First-principles data

r2SCAN+rVV10 run on RhGa3 in P42/mnm finished: formation energy = -0.4 eV/atom; vs expt.: formation enthalpy = -179 kJ/mol (by direct synthesis calorimetry)
r2SCAN+rVV10 with HSE06 band edges run on BPO4(100) (I-4) grown on InGaSb2(100) (P-4m2) [zincblende (110)] finished: valence offset (film less substrate) = -5.16 eV, conduction offset (film less substrate) = 4.36 eV
r2SCAN run on ZrAu6Zn5 in Cmmm finished: calculated band gap = 0.0 eV
RPBE, Reuss's bound, as under hydrostatic pressure run on Mg48Si34O85(OH)62 in Pm finished: bulk modulus = 34 GPa
vdW-DF-cx run on Ta2Se in P4/nmm, Pb substituting for Ta (13-fold site), 1 in 16 finished: density of states within about 0.4 eV of the Fermi level = 0.495 states/eV per atom
r2SCAN run on Sc2NiRhIn4 in Amm2 finished: electrons per atom (filled shells, In 5s) = 1.1, band centre from the Fermi level (filled shells, In 5s) = -6.16 eV, electrons per atom (filled shells, In 5p) = 2.4, band centre from the Fermi level (filled shells, In 5p) = -3.08 eV
HSE06 run on Ti3SiCN in P-3m1, neutral nitrogen vacancy (V(N)), 48-atom host supercell, chemical potentials taken from the elemental phases (remark: doubtful: it includes the strain energy of another functional's geometry) finished: formation energy = 3.4 eV
r2SCAN run on β-barium tetraborate finished: electronic permittivity = 3.15, ionic permittivity = 5.87, refractive index = 1.77, birefringence = 0.005, reflectance below the gap = 0.078, electronic polarisability = 10.6 Å³ per formula unit; vs expt.: BaB4O7 (P21/c): refractive index = 1.666 (powder, at 589 nm, greatest principal value, grain immersion in white light)
r2SCAN+rVV10 run on KBa2USe5 in Immm finished: electron mass (along a) = 3.8 m_e, electron mass (along c) = 6.0 m_e, electron mass (along b) = 11 m_e
PBEsol run on zirconium disulphide (ZrS2) in Pbca (remark: doubtful) finished: mean electronic relative permittivity = 13.62, long-wavelength refractive index (mean over directions) = 3.690; vs expt.: ZrS2 (P-3m1): electronic permittivity = 9.23 (in the basal plane, infrared reflectivity), refractive index = 1.74 (at 589 nm, least principal value)
r2SCAN run on half-Heusler TaFeSb finished: bulk modulus = 190 GPa
r2SCAN+rVV10 with HSE06 band edges run on Fm-3m LiF(100) on P4/nmm BaZrN2(001) finished: valence offset (film less substrate) = -5.23 eV, conduction offset (film less substrate) = 4.64 eV
r2SCAN run on La3Pd2Au in R-3c finished: nearest neighbours (Pd–Au) = 2.91 Å, nearest neighbours (La–Pd) = 2.99 Å
HSE06 run on KNa2AsO4 in I222, on the lattice of KAg2AsO4 finished: calculated smallest direct gap = 5.495 eV
r2SCAN run on strontium lutetium oxide (SrLu2O4) in Pnma, T = 600 K finished: lattice thermal conductivity = 3.1 W/(m K), isotopically pure lattice thermal conductivity = 3.1 W/(m K), lattice thermal conductivity in 100 nm grains = 2.5 W/(m K), lattice thermal diffusivity = 1.1 mm²/s, isochoric heat capacity = 2.84 MJ/(m³ K), heat capacity weighted anharmonic linewidth percent of frequency = 5.0
PBEsol run on NbIr in Pmma, gallium atom occupying an iridium lattice site (Ga(Ir)) (site 1 of 2), site fraction 1/12 (remark: doubtful: the average over energy may be far from the value at the Fermi level itself, and can even change the other way) finished: density of states within about 0.4 eV of the Fermi level = 0.797 states/eV per atom
HSE06 run on TlPbTeI in R3m finished: calculated band gap = 1.4 eV
r2SCAN run on CaF2-type platinum dialuminide, under uniaxial strain of +1.2% in the [111] direction (remark: without LO-TO splitting) finished: highest zone-center phonon frequency = 295 cm-1
PET-OMat-S (machine-learned potential) run on AuAlSe2 in C2/m finished: volume = 24 Å³/atom
r2SCAN run on KH3P2O6 in P21/c finished: nearest neighbours (H–O) = 1.02 Å, nearest neighbours (P–O) = 1.50 Å, nearest neighbours (K–O) = 2.74 Å
r2SCAN run on Al2O3 in Pna21 finished: elastic constant (C44) = 113 GPa, elastic constant (C55) = 90.7 GPa, elastic constant (C66) = 141 GPa
r2SCAN run on MgZn3O4 in Cm (remark: signs depend on the cell's orientation) finished: electrons' part of the Pockels coefficient (r51) = -1.70 pm/V, electrons' part of the Pockels coefficient (r13) = -1.69 pm/V, electrons' part of the Pockels coefficient (r11) = -1.29 pm/V, electrons' part of the Pockels coefficient (r21) = 1.14 pm/V, electrons' part of the Pockels coefficient (r33) = 1.30 pm/V, electrons' part of the Pockels coefficient (r62) = 1.14 pm/V
r2SCAN run on VFeIr2 in P4/mmm finished: field gradient Vzz (V) = 0.21 ×10²¹ V/m², field gradient's asymmetry (V) = 0.00, highest NQR line (V) = 0.056 MHz, field gradient Vzz (Fe) = 1.15 ×10²¹ V/m², field gradient's asymmetry (Fe) = 0.00
r2SCANh run on Cs2HgSn3Se8 in P212121 finished: formation energy = -0.7 eV/atom
r2SCAN+U run on Li2CuCdCl6 in C2/c finished: calculated least direct gap = 1.41 eV
r2SCAN run on HfTaCd in P4/nmm finished: volume = 20 Å³/atom
r2SCAN run on CaPd2F11 in I4/mcm finished: nearest neighbours (Pd–F) = 1.82 Å, nearest neighbours (Ca–F) = 2.38 Å
r2SCAN+rVV10 shifted to the HSE06 gap run on OsCl2F3 in P-1 finished: refractive index at long wavelengths = 1.97, electronic permittivity = 3.89, refractive index at 589 nm = 2.13, birefringence at long wavelengths = 0.329, birefringence at 589 nm = 0.432, onset of direct absorption at 1 per μm = 2.61 eV
HSE06 run on CaY2Te4 in P2/m finished: calculated least direct gap = 1.29 eV, calculated band gap with spin-orbit coupling = 0.98 eV
r2SCAN run on Mo16Ni31Sn in Fmm2 finished: shear modulus = 95 GPa, Young's modulus = 252 GPa
r2SCAN run on ThRh2 in P63/mmc finished: plasma energy (a) = 2.7 eV, plasma energy (c) = 1.9 eV
PBEsol run on Cd6SSe2Te3 in C222, neutral cadmium vacancy (V(Cd)) (next to 2 Se and 2 Te), 24-atom host supercell, chemical potentials taken from the elemental phases finished: formation energy = 2.6 eV